ReOF$_2$, neutral $\mathrm{Va_{F}}$ (site 2 of 2) in a sheet, 32 atoms per supercell, pure elements as reference
functional: SevenNet-0 (machine-learned potential)
E$_f$: 3.07 eV

cubic DyH$_2$(111) on monoclinic SrSiO$_3$(10$\bar{1}$)
functional: r²SCAN+rVV10
smallest cross-interface atomic separation: 2.25 Å
interfacial dipole energy: 0.48 eV

KYMgGe$_2$Se$_6$ [No. 149]
functional: r²SCAN+rVV10
magnetization M: 0.00 μB per atom

TaCo$_2$Pd [No. 166], u: 5.1, double counting: fixed, kelvin: 600
functional: PBEsol+DMFT at 600 K with U = 5.1 eV and a fixed double counting, paramagnetic
energy gap from paramagnetic DMFT: 0.0 eV
effective mass enhancement from dynamical mean-field theory: 1.40
Sommerfeld constant per formula unit calculated within DMFT: 14.7 mJ/(mol K²)
largest long-lived local moment along one axis in paramagnetic DMFT: 0.30 μ_B
maximum DMFT instantaneous local moment √⟨m_z²⟩: 1.46 μ_B

CuPtSb(110) surface [No. 216], thickness t = 6.4 Å
functional: HSE
remark: doubtful: it includes the strain energy of another functional's geometry
E$_{surf}$: 0.93 J m-2

Ag$_2$HgGeTe$_4$ [No. 121], (100) biaxial strain, ε = +1%
functional: PET-OMat-S+D3(BJ) (machine-learned potential)
frequency of the lowest Γ-point optical mode (negative values denote imaginary frequencies): 16.48 cm^-1

K$_2$CdSnO$_4$ [No. 82]
functional: GGA-PBEsol
frequency of the lowest Γ-point optical mode (negative values denote imaginary frequencies): 82.82 cm^-1
direction-averaged optical dielectric constant: 3.601
directionally averaged long-wavelength refractive index: 1.898
birefringence Δn (n$_e$ − n$_o$): -0.008

ZnPdPt$_2$O$_6$ [No. 65]
functional: r²SCAN
Raman shift of the strongest line: 725 cm^-1
percent of the area under the Raman spectrum due to the strongest band: 21
absolute Raman efficiency of the dominant peak: 1300 ×10⁻⁹ per cm per sr
spectrally integrated Raman efficiency (all bands): 6100 ×10⁻⁹ per cm per sr
average electronic dielectric constant: 9.06

Ba$_7$In$_2$Se$_6$F$_8$ [No. 12], neutral $\mathrm{Va_{Se}}$, 4i, frac. coords. 0.24 0 0.85, μ_Se at the Se-rich limit
functional: r²SCAN
defect formation energy (no ionic relaxation): 2.84 eV
variation of the total magnetic moment: 0.0 μ_B

C$_7$H$_3$KN$_2$O$_6$ [No. 15]
functional: r²SCAN+rVV10
energy separation between the two highest valence bands: 0.00 eV

pyrite iridium ditelluride
functional: HSE
computed band gap E$_g$: 0.00 eV
expt.: IrTe2 (C2/m): band gap 0 eV (a metal, no gap)

Ta2Ge [I4/mcm]
functional: PBEsol + SOC
plasma frequency along the a axis: 2.4 eV
ω$_p$ (E ∥ c): 2.9 eV

YCo$_3$H$_2$ [No. 166]
functional: r²SCAN
Co–H nearest-neighbor distance: 1.67 Å
d$_{NN}$(Co–Co): 2.33 Å
Y–H nearest-neighbor distance: 2.41 Å
Y–Co nearest-neighbor distance: 2.85 Å

K$_3$Ce$_2$HgS$_6$ [No. 12]
functional: HSE
highest Ce on-site moment magnitude within atom-centered spheres: 0.65 μ_B

Ti$_3$Ni$_4$P$_4$ [No. 6]
functional: r²SCAN
reflectivity for light of wavelength 450 nm: 50 %
reflectivity for light of wavelength 550 nm: 50 %
reflectivity for light of wavelength 633 nm: 52 %
reflectivity for light of wavelength 650 nm: 51 %

epsilon-AuSn$_2$(010) surface, outermost layer Sn, subsurface Au
functional: r²SCAN
work function φ: 4.35 eV

magnesium orthostannate [No. 55]
functional: G0W0 from r²SCAN (with r²SCAN's spin-orbit coupling added)
computed lowest direct G₀W₀ quasiparticle gap including SOC: 5.81 eV
computed energy of the minimum direct gap above E$_g$ in G₀W₀ with SO coupling: 0.10 eV

LaGdNi4Ga2 [P-6m2], at 8 GPa
functional: r²SCAN
DOS near E$_F$ (about ±0.2 eV): 0.517 states/eV per atom
degree of spin polarisation around E$_F$: 2.68 %
largest single-site spin moment (m$_{max}$): 6.825 μ_B

FeRh$_7$ [No. 225]
functional: r²SCAN
remark: metallic, and in good metals electrons carry most of the heat
ratio of bulk modulus to shear modulus: 1.80
P-wave velocity V$_P$: 6.24 km/s
S-wave velocity V$_S$: 3.53 km/s
average speed of sound: 3.92 km/s
characteristic Debye temperature Θ: 489 K
minimal lattice thermal conductivity (k$_{min}$): 1.3 W m⁻¹ K⁻¹

KTl$_2$MnBr$_6$ [No. 2]
functional: r²SCAN+U+rVV10
manganese site moment: 4.01 μ_B

TaV$_2$Se$_6$ [No. 12]
functional: HSE
computed band gap E$_g$: 0.00 eV

La4GePSe2 [P2/m]
functional: r²SCAN+rVV10
unscreened free-carrier plasma energy ħω_p: 3.23 eV
lowest plasmon energy: 0.90 eV
above-plasmon transparency window width: 0.00 eV
percentage of solar radiation absorbed by an opaque slab: 67 %
visible light transmission (VLT) through a 10 nm film: 56 %
width of the hyperbolic frequency range: 0.00 eV

LaMn$_4$Ga$_8$ [No. 139]
functional: r²SCAN
average QTAIM charge of La: 1.38 e
average QTAIM charge of Mn: 0.24 e
average QTAIM charge of Ga: -0.29 e

Tl2Ta4O11 [C2/c]
functional: HSE
computed band gap E$_g$: 3.18 eV